Task: estimate the r2SCAN+U+rVV10 result for Cu2GaCl6 in C2/m.
Answer: Cu 3d PDOS per atom integrated over occupied states 9.6, mean energy of the filled copper 3d states measured from the valence band edge -2.46 eV, Ga 4s PDOS per atom integrated over occupied states 0.9, mean energy of the filled gallium 4s states measured from the valence band edge -8.83 eV, Ga 4p PDOS per atom integrated over occupied states 1.5 and Cl 3p PDOS per atom integrated over occupied states 5.4

Task: estimate the r2SCAN meta-GGA result for Nb2WMo8 in C2/m.
Answer: DOS at the Fermi level 0.48 per eV per atom

Task: estimate the r2SCAN meta-GGA result for Y2AgAu4Al3 in P-4m2.
Answer: Re(ε) at 633 nm -12 and imaginary dielectric function ε2(633 nm) 8.8

Task: estimate the r2SCAN meta-GGA result for Sc4RuRh2 in R-3m.
Answer: calculated energy band gap 0.0 eV

Q: What does r2SCAN meta-GGA give for In2AlCrSe6 in C2/c?
A: The E_above_hull is 78 meV atom⁻¹, the cohesive energy Ec is 3.45 eV/atom and the calculated density is 5.33 g/cm^3.

Q: What does r2SCAN meta-GGA give for Zr6PtC4 in Cmcm?
A: The free-carrier plasma energy without interband screening is 2.88 eV, the lowest of the three principal unscreened plasma energies is 1.66 eV, the lowest-energy plasmon is 16.10 eV, the total solar absorptance of an opaque surface is 48 %, the daylight transmission at 10 nm thickness is 35 % and the width of the hyperbolic frequency range is 0.00 eV.

Task: estimate the r2SCAN meta-GGA result for Y2MgZn in P4/mmm.
Answer: magnetization 0.030 T and spin polarization at the Fermi level 3 %

Q: What does r2SCAN, with PBEsol+U's ε∞ give for Ca3Mo2O7 in Cmc21?
A: The maximum thickness-mode coupling k_t² for longitudinal bulk acoustic waves is 0.5 %, the maximum piezoelectric voltage constant g33 is 32.8 mV m/N, the highest thin-film figure of merit for energy harvesting (e31,f²/ε) is 2.2 GPa and the highest piezoelectric coupling k² for thickness-shear vibration is 1.0 %.

Q: What does r2SCAN meta-GGA give for NaLiPbF6 in P-31c?
A: The calculated min. direct gap (incl. SOC) is 4.32 eV.

Task: estimate the r2SCAN+rVV10 result for a film of IrSi(010) on tetragonal BaTiO3(110).
Answer: minimum atom–atom distance between film and substrate 1.67 Å and interface dipole barrier 1.34 eV

Task: estimate the HSE06 hybrid DFT result for Cu2HgSnSe3Te in Cm (-1.5% biaxial strain in the (010) plane) (remark: doubtful).
Answer: calculated smallest direct gap 0.330 eV

Q: What does r2SCAN meta-GGA give for Ba2Pt4In3Ge in P-4m2?
A: The DOS at the Fermi level is 0.48 per eV per atom.

Q: What does r2SCAN with HSE06 band edges give for a Mg vacancy in Mg2Pt3O8 in C2/m (in equilibrium with the phases into which the crystal would decompose) (remark: further charges may be stable)?
A: The defect formation energy at the valence band maximum (q = -1) is 2.87 eV and the defect formation energy at the valence band maximum (q = -2) is 4.47 eV.

Q: What does r2SCAN meta-GGA give for Ag3Au3Ga2 in Cmcm?
A: The density of states at the Fermi level with spin-orbit coupling is 0.27 per eV per atom.

Task: estimate the HSE06 hybrid DFT result for tetragonal LaOCl.
Answer: calculated energy band gap 5.7 eV

Q: What does r2SCAN meta-GGA give for the CuGaSi2As4(211) surface in I-42m?
A: The specific surface energy is 0.8 J/m².

Q: What does r2SCAN+rVV10 with HSE06 band edges give for SrMg2Bi2(10-11)/CuGaTe2(103)?
A: The CBO (SrMg2Bi2 relative to CuGaTe2) is -0.39 eV.

Q: What does r2SCAN meta-GGA give for TaGa2 in Cmcm?
A: The cell volume per atom is 16 A^3/atom.

Task: estimate the HSE06 hybrid DFT result for diffusion of O-site C via O vacancies in rhombohedral LiTaO3 (neutral charge state) (remark: The lowest form's or the saddle's largest moves, in the smaller cell and then in HSE06, add up to over 0.8 Å, so HSE06's value is less sure).
Answer: ΔEm for migration in the (0 0 1) plane 2.07 eV and energy of the highest saddle point for an impurity jump 1.99 eV

Q: What does r2SCAN meta-GGA give for Zr5ZnSb3 in P63/mcm?
A: The density of states at the Fermi level with spin-orbit coupling is 0.43 per eV per atom.

Q: What does HSE06 hybrid DFT give for F at an interstitial site next to a Sn-on-Si substitution in low quartz (SiO2) (remark: Sn_Si–F_i can rearrange into a lower defect; F_i can rearrange into a lower defect)?
A: The pairing energy (Sn_Si^0 + F_i^0 → (Sn_Si-F_i)^0, positive = bound) is 0.50 eV.

Q: What does r2SCAN meta-GGA give for PuIr4B4 in P42/n?
A: The Pu 6d projected DOS at the Fermi level (states/eV per Pu atom) is 0.22, the Pu 5f projected DOS at the Fermi level (states/eV per Pu atom) is 0.71, the Ir 5d projected DOS at the Fermi level (states/eV per Ir atom) is 0.28 and the B 2p projected DOS at the Fermi level (states/eV per B atom) is 0.079.

Q: What does HSE06 hybrid DFT give for TlHgCrF6 in P312?
A: The max. abs. magnetic moment per Cr atom (within atomic spheres) is 2.44 Bohr magnetons.

Task: estimate the r2SCAN meta-GGA result for LaIrGe3 in I4mm.
Answer: spectral reflectance R(λ) at 450 nm 50 %, spectral reflectance R(λ) at 550 nm 53 %, spectral reflectance R(λ) at 633 nm 55 % and spectral reflectance R(λ) at 650 nm 56 %

Q: What does r2SCAN meta-GGA give for Ba2CdS2F2 in P-4m2?
A: The Cd–S nearest-neighbor distance is 2.60 Å and the Ba–F nearest-neighbor distance is 2.62 Å.

Q: What does r2SCAN meta-GGA give for V4Fe5Al in P4/mmm?
A: The net magnetization is 0.0 μB per atom.

Task: estimate the r2SCAN + spin-orbit coupling result for n-type conduction in UOF4 in R3m (remark: The electrons are so heavy that they may hop rather than move in bands, which the calculation assumes).
Answer: Seebeck coefficient at 300 K and a carrier concentration of 1e+18 cm⁻³ -801 μV/K, Seebeck coefficient at 300 K and a carrier concentration of 1e+19 cm⁻³ -603 μV/K, Seebeck coefficient at 300 K and a carrier concentration of 1e+20 cm⁻³ -405 μV/K and Seebeck coefficient at 300 K and a carrier concentration of 1e+21 cm⁻³ -207 μV/K

Task: estimate the r2SCAN meta-GGA result for Sc8CP3S4 in R-3m.
Answer: Sc 3d projected DOS at the Fermi level (states/eV per Sc atom) 0.55, C 2p projected DOS at the Fermi level (states/eV per C atom) 0.059, P 3p projected DOS at the Fermi level (states/eV per P atom) 0.074 and S 3p projected DOS at the Fermi level (states/eV per S atom) 0.064

Task: estimate the rev-vdW-DF2 result for TaB2 in Pmmn.
Answer: N(E) within ~0.2 eV of EF 0.496 states/eV per atom, shear modulus (VRH average) 154.2 GPa, isotropic Young's modulus in the Voigt–Reuss–Hill (VRH) scheme 384.7 GPa, Voigt-Reuss-Hill Poisson ratio ν_VRH 0.247, polycrystalline longitudinal elastic wave velocity vl 6.541 km s⁻¹ and polycrystalline shear wave velocity 3.791 km s⁻¹
Measurements on TaB2 (P6/mmm) find a shear modulus of 228 GPa (powder) and a Young's modulus of 550 GPa.

Q: What does r2SCAN meta-GGA give for Ag4SF in P-1?
A: The EFG tensor eigenvalue Vzz for S is 4.00 ×10²¹ V/m², the electric field gradient asymmetry η at the sulfur nucleus is 0.90, the magnitude of CQ(S) is 6.71 MHz, the highest ν_NQR(S) is 3.79 MHz, the EFG tensor eigenvalue Vzz for F is 3.42 ×10²¹ V/m² and the electric field gradient asymmetry η at the fluorine nucleus is 0.30.

Q: What does r2SCAN+DMFT at 600 K with a fixed double counting, paramagnetic, with an assumed rate for phonons give for LuCoGe in P-62m (double counting: fixed, bands: r2scan, kelvin: 600) (remark: with mostly assumed scattering)?
A: The ρ_DMFT(600 K) is 90 micro-ohm cm.

Task: estimate the r2SCAN meta-GGA result for ScAg6Al6 in Immm.
Answer: Ag–Al nearest-neighbor distance 2.66 Å, nearest-neighbour Al–Al distance 2.66 Å and Sc–Ag nearest-neighbor distance 3.00 Å